Calculated properties

Crystal  Space group  System  Functional  Result  experiment
Ca2Ir2Al3  C2/m  -  DFT (r2SCAN)  absorption cross section per unit volume of a small sphere in water from 400 to 700 nm 21 μm²/μm³; absorption cross section per unit volume of a small sphere in water from 700 to 1350 nm 6.4 μm²/μm³  -
Be2Pb2AsP3  C2  -  DFT (r2SCAN)  mean atomic volume 21.5 Å³ per atom  -
CsBiGeO4  P21/m  -  DFT (r2SCAN)  principal EFG component V_zz at the Cs site 7.10 ×10²¹ V/m²; electric field gradient asymmetry η at the cesium nucleus 0.33; magnitude of the Cs quadrupole coupling constant 0.589 MHz; Cs NQR frequency ν_NQR (highest line) 0.125 MHz; principal EFG component V_zz at the Bi site -41.2 ×10²¹ V/m²; electric field gradient asymmetry η at the bismuth nucleus 0.05  -
YPd4In2Ga  R-3m  -  DFT (r2SCAN)  principal EFG component V_zz at the Y site -2.38 ×10²¹ V/m²; electric field gradient asymmetry η at the yttrium nucleus 0.00; principal EFG component V_zz at the In site 6.89 ×10²¹ V/m²; electric field gradient asymmetry η at the indium nucleus 0.00; magnitude of the In quadrupole coupling constant 129 MHz; In NQR frequency ν_NQR (highest line) 21.4 MHz  -
Np3Rh4P4  Immm  -  DFT (r2SCAN)  average partial charge on neptunium by Bader partitioning 1.49 e; average partial charge on rhodium by Bader partitioning -0.34 e; average partial charge on phosphorus by Bader partitioning -0.78 e  -
HfZr2S6  R-3  -  HSE06+D3  softest optical mode frequency at q = 0 (negative if unstable) 61.75 cm⁻¹  -
LaYO3 (lanthanum yttrium oxide)  Ibca  -  DFT (r2SCAN)  α_e 2.22; conduction-band polaron binding energy 150 meV; e⁻ polaron eff. mass 0.95 m_0; averaged LO-phonon energy E_LO 65 meV  -
Ga3AlN2P2  Cmm2  -  PET-OMAD-S (machine-learned potential)  mean atomic volume 15.2 Å³ per atom  -
Ce6Mg23Sb  Fm-3m  -  DFT (r2SCAN)  smallest magnesium–magnesium separation d_min 2.99 Å; closest Ce–Sb contact distance 3.16 Å  -
Zr2NiIr  P2_1/m  -  DFT (r2SCAN)  unscreened plasma energy of the conduction electrons 3.88 eV; smallest principal Drude plasma energy ħω_p 3.29 eV; lowest bulk plasmon energy 14.23 eV; localised surface plasmon Q factor (−ε_1/ε_2) for 633 nm light 0.03; solar absorptance at zero transmittance 41 %; luminous transmittance of a 10 nm thick film 21 %  -
Zn2VO(PO4)2  I4cm  -  r2SCAN+U+rVV10  mean atomic volume 12.7 Å³ per atom  volume = 12.85 Å³/atom (293 K, diffraction)
beta-gallium(II) sulfide  -  -  GW (G0W0@r2SCAN)  theoretical E_g 2.81 eV  band gap = 2.5 eV
BeCdZn2Te4  R3m  -  DFT (r2SCAN)  softest optical mode frequency at q = 0 (negative if unstable) 28.84 cm⁻¹; direction-averaged optical dielectric constant 7.549; static refractive index n(0) averaged over directions 2.748  -
Ba2SrY2Cu2PtO10  C2/m  300 K  DFT (r2SCAN)  third-order anharmonic force in classically sampled thermal configurations as a percent of the harmonic force 16; % of heat-carrying phonon scattering from 4ph processes 8; coherences' conductivity κ_C as a percentage of total lattice thermal conductivity 10  -
LiScTiCoCu2Al3  Pm  -  DFT (r2SCAN)  formation energy -0.31 eV/atom  -
CsSnSb  P6_3mc  temperature: 600, bands: hse06, carriers: electrons, doping: 19  strained cells' stresses (r2SCAN+rVV10)  longitudinal (P-wave) modulus fed into AMSET 44 GPa  -